- orthorhombic In3B2PAs4 (space group No. 44): DFT-HSE06 (remark: doubtful) calculated smallest valence-to-conduction band gap at the same k-point 0.396 eV
- tetragonal Mg3BN3 (space group No. 123): DFT-PBEsol calculated smallest valence-to-conduction band gap at the same k-point 0.367 eV
- chalcopyrite ZnSnAs2, ε_[110] = +2.4%, uniaxial: DFT-HSE06 calculated smallest valence-to-conduction band gap at the same k-point 0.570 eV, strain energy per atom 4.070 meV per atom, uniaxial stress (+ tensile, − compressive) 2.166 GPa; vs measured: unstrained ZnSnAs2 (I-42d): band gap 0.7 eV
- trigonal Zn6S3Se2Te (space group No. 156), biaxially strained by +1.5% in the (0001) plane, cell otherwise fixed: DFT-HSE06 calculated smallest valence-to-conduction band gap at the same k-point 1.255 eV, strain energy per atom 4.618 meV per atom, mean in-plane normal stress in the tension-positive convention 2.123 GPa
- rhombohedral BaSnTe2 (space group No. 166): evGW0@r2SCAN calculated smallest valence-to-conduction band gap at the same k-point 1.864 eV
- stibnite Sb2S3 (space group No. 62), +0.75% isotropic strain within the (100) plane: mBEEF calculated smallest valence-to-conduction band gap at the same k-point 1.633 eV; vs measured: unstrained Sb2S3 (Pnma): smallest direct gap 1.72 eV (single crystal, direct, optical absorption)
- orthorhombic H3GaNF3 (space group No. 39), +2.25% isotropic strain within the (010) plane: HSE06@PBE calculated smallest valence-to-conduction band gap at the same k-point 7.596 eV
- rhombohedral Mg2Cd3SSe4 (space group No. 160), +0.75% isotropic strain within the (0001) plane: r2SCAN0 calculated smallest valence-to-conduction band gap at the same k-point 2.978 eV
- tetragonal Cd2OSe (space group No. 122): DFT-HSE06 calculated smallest valence-to-conduction band gap at the same k-point 0.859 eV
- rhombohedral Ra2AsI (space group No. 166), -3% strain along [11-20], no Poisson relaxation: DD-r2SCANH calculated smallest valence-to-conduction band gap at the same k-point 2.292 eV
- orthorhombic K2Li4AsSb (space group No. 25): DFT-HSE06 calculated smallest valence-to-conduction band gap at the same k-point 1.389 eV
- tetragonal Sr3CaBr8 (space group No. 139), ε_[001] = -1.5%, uniaxial: evGW0@PBEsol calculated smallest valence-to-conduction band gap at the same k-point 5.953 eV
- In3AlGaPAs4 (space group C2), -1.5% biaxial strain in the (100) plane: DFT-PBEsol calculated smallest valence-to-conduction band gap at the same k-point 0.292 eV
- monoclinic Bi3SbO2S4 (space group No. 8): BEEF-vdW calculated smallest valence-to-conduction band gap at the same k-point 1.585 eV
- layered perovskite K2SrTa2O7: AK13 calculated smallest valence-to-conduction band gap at the same k-point 3.102 eV
- CaPdO3 (space group C2/m): DFT (LDA) calculated smallest valence-to-conduction band gap at the same k-point 1.490 eV
- Ga2In2AlN5 (space group R-3m), on the lattice of Sc2In2AlN5: DFT (LDA) calculated smallest valence-to-conduction band gap at the same k-point 0.917 eV
- Nb2Os3Sn2 (space group R3m): DFT-r2SCAN calculated smallest valence-to-conduction band gap at the same k-point 0.963 eV
- orthorhombic HfGeO4 (space group No. 65): WC calculated smallest valence-to-conduction band gap at the same k-point 1.614 eV
- monoclinic AlSbSe (space group No. 8), constrained to the InSbSe lattice: SCAN0 calculated smallest valence-to-conduction band gap at the same k-point 2.836 eV
- monoclinic Zr3S3SeTe2 (space group No. 8), -1.5% isotropic strain within the (001) plane: HSE06+D3(BJ) calculated smallest valence-to-conduction band gap at the same k-point 0.825 eV
- orthorhombic In2S3 (space group No. 70): HISS calculated smallest valence-to-conduction band gap at the same k-point 2.314 eV; vs measured: In2S3 (β, I41/amd): smallest direct gap 2.0 eV (300 K, optical)
- (010)-oriented monoclinic CdHgZnSe3 surface (space group No. 8), 6.3 Å thick layer: optB86b-vdW calculated smallest valence-to-conduction band gap at the same k-point 1.193 eV
- SiSe2 (space group Ibam): HSE06+D3 calculated smallest valence-to-conduction band gap at the same k-point 3.237 eV
- A-type Y2O3 (space group P-3m1): DFT-HSE06 calculated smallest valence-to-conduction band gap at the same k-point 6.193 eV; vs measured: Y2O3 (Ia-3): band gap 5.6 eV (approximate)
- orthorhombic MgHgZn3S5 (space group No. 44): v2-sregTM calculated smallest valence-to-conduction band gap at the same k-point 1.581 eV
- Ca5P8 (space group C2/m): MVS calculated smallest valence-to-conduction band gap at the same k-point 1.634 eV
- 2H-WSe2 (space group No. 194), +4.5% [1-100]/[11-20] shear strain: GFN1-xTB (tight binding) calculated smallest valence-to-conduction band gap at the same k-point 1.940 eV; vs measured: unstrained WSe2 (2H, P63/mmc): smallest direct gap 1.73 eV
- orthorhombic KLi2Sb (space group No. 59): HSEsol calculated smallest valence-to-conduction band gap at the same k-point 1.484 eV
- hexagonal SnSe (space group No. 186): DFT-HSE06 calculated smallest valence-to-conduction band gap at the same k-point 0.829 eV; vs measured: SnSe (orthorhombic (GeS-type, Pnma)): smallest direct gap 1.07 eV (single crystal, 20 K, photoreflectance)
- zinc-blende InSb (space group No. 216), ε_[110] = +2.4%, uniaxial: HISS+SOC calculated smallest valence-to-conduction band gap at the same k-point 0.346 eV, strain energy per atom 4.749 meV per atom, uniaxial stress (+ tensile, − compressive) 1.900 GPa; vs measured: unstrained InSb (ZnS type, F-43m): band gap 0.17 eV (298 K)
- orthorhombic BN (space group No. 42), at 2 GPa: evGW0@r2SCAN calculated smallest valence-to-conduction band gap at the same k-point 6.618 eV; vs measured: BN (hexagonal (layered), P63/mmc): smallest direct gap 6.42 eV (film, 300 K, photocurrent excitation spectroscopy)